compound; symmetry; system; functional; remark; result; measured
TlLuS2; No. 194; -; r2SCAN+rVV10; -; CBM effective mass 0.44 m₀; -
W3ZrS8; No. 187; -; LDA; -; softest optical mode frequency at q = 0 (negative if unstable) 21.58 1/cm; -
Co2AuGe4; R-3m; (10-11) surface, ending in Ge over Ge and Co; r²SCAN; -; vacuum work function 4.7 eV; -
GeIrTe; No. 14; electron transport; r2SCAN with spin–orbit coupling; The undoped crystal's own electrons and holes change the coefficient by 10 μV/K or more up to 10¹⁸ per cm³ at 900 K, and the second set's often at heavier doping and lower temperature too. Those values hang on the gap, and on giving electrons and holes the same relaxation time. r2SCAN usually makes a gap too narrow. HSE06 gives these bands a gap of 1.32 eV; "S (600 K, doping 1e+18 cm⁻³) -651 μV K⁻¹; S (600 K, doping 1e+19 cm⁻³) -456 μV K⁻¹; S (600 K, doping 1e+20 cm⁻³) -285 μV K⁻¹; S (600 K, doping 1e+21 cm⁻³) -145 μV K⁻¹"; -
KHg2Br4; No. 1; -; r2SCAN+rVV10; -; formation energy -0.9 eV atom⁻¹; -
Sr2NiAg; No. 194; -; r²SCAN; -; K_0 25 GPa; -
AgZrGe2O7; No. 5; -; r²SCAN; -; "electron DOS effective mass 6.9 m₀; N_C (300 K) 4.5e+20 per cm³; energy separation to the next conduction band of the same spin 3.59 eV; hole effective mass 4.7 m₀; m*_DOS,h 4.5 m₀; N_V (300 K) 2.4e+20 per cm³"; -
amorphous silicon magnesium oxynitride (Si0.64Mg0.36O1.017N0.415); -; -; r2SCAN+rVV10; a learned potential made the glass; "Cahill–Pohl κ_min at room temperature 1.3 W/(m K); Cahill-Pohl lower limit to the thermal conductivity at high T 1.7 W/(m K); longitudinal acoustic velocity 7.46 km s⁻¹; shear sound velocity 4.22 km s⁻¹"; -
L12 Mn3Ge; No. 221; -2% isotropic strain within the (001) plane; HSEsol; doubtful; softest optical mode frequency at q = 0 (negative if unstable) 157.4 1/cm; -
MgTi2V; No. 123; -; r²SCAN; -; g(E_F) 0.63 per eV per atom; -
amorphous Hf0.51La0.49O1.75; -; -; r2SCAN+rVV10; a learned potential made the glass; "harmonic heat capacity at 500 K 0.336 J/g·K; harmonic heat capacity at 600 K 0.345 J/g·K"; -
SOCl2; P21/c; at 1 GPa; mBEEF; -; calculated min. direct gap 3.906 eV; -
LaMg2NbN4; No. 31; at 300 kelvin; r²SCAN; -; "median mean free path of heat carriers 110 nm; κ-weighted median phonon speed 3.1 km s⁻¹; κ-weighted median phonon relaxation time 32 ps"; -
Rh4CuGe2; No. 166; -; r²SCAN; -; "unscreened free-carrier plasma energy ħω_p 5.65 eV; minimum unscreened plasma energy over polarizations 5.34 eV; lowest plasmon energy ħω_pl 20.32 eV; quasi-static Q_LSPR (−ε_1/ε_2) at 633 nm 0.06; solar absorptance of an opaque sample 39 %; luminous transmittance of a 10 nm thick film 27 %"; -
rock-salt InAs; Fm-3m; -; LDA; -; cell volume per atom 22 A^3/atom; InAs (F-43m): volume 27.79 Å³/atom (diffraction)
Mg2In2Se5; No. 164; hydrogen interstitial defect (H_i); HSE06; further charges may be stable; "E(+/−) - E_VBM 1.37 eV; E_CBM - E(+/−) 0.08 eV"; -
ZrIr2In; Pmmm; -; HSE06; -; calculated E_gap 0.0 eV; -
LaY5In6; No. 71; -; r²SCAN; -; "ε_1 at 633 nm -4.1; imaginary dielectric function ε_2(633 nm) 26"; -
Rh/amorphous HfO2; -; -; r²SCAN; "a learned potential made the glass; this method failed a lab check: effective work function on HfO₂"; effective work function 4.67 eV; -
VS2Br2; No. 12; -; r2SCAN+rVV10 shifted to the HSE06 gap; -; "n(0) 2.45; ε_inf 6.02; real refractive index (589 nm) 2.64; birefringence in the long-wavelength limit 0.210; Δn at 589 nm 0.291; energy at which direct absorption first reaches 1 per micrometre 2.66 eV"; -
SrZnO2; No. 62; fluorine dopant on an oxygen site (F_O), Wyckoff site 4c, atomic coordinates 0.26, 0.25, 0.46; HSE06; further charges may be stable; "E(+/−) - E_VBM 3.77 eV; E_CBM - E(+/−) 0.08 eV"; -
LiMo6S8; R-3; -; r²SCAN; -; "ε_1 at 633 nm 10; imaginary dielectric function ε_2(633 nm) 12"; -
ZrNbW6; No. 123; -; r²SCAN; -; "unscreened free-carrier plasma energy ħω_p 7.04 eV; lowest plasmon energy ħω_pl 15.02 eV; quasi-static Q_LSPR (−ε_1/ε_2) at 633 nm 0.17; solar absorptance of an opaque sample 36 %; luminous transmittance of a 10 nm thick film 21 %; hyperbolic window width 0.00 eV"; -
Cs2Li3Br5; No. 12; selenium dopant on a bromine site (Se_Br) (4-fold site), 1/15 substitution; CAM-B3LYP; -; "calculated occupied-unoccupied gap 5.071 eV; total spin magnetic moment of the cell 1 μB; largest atomic spin magnetic moment 0.492 μB"; -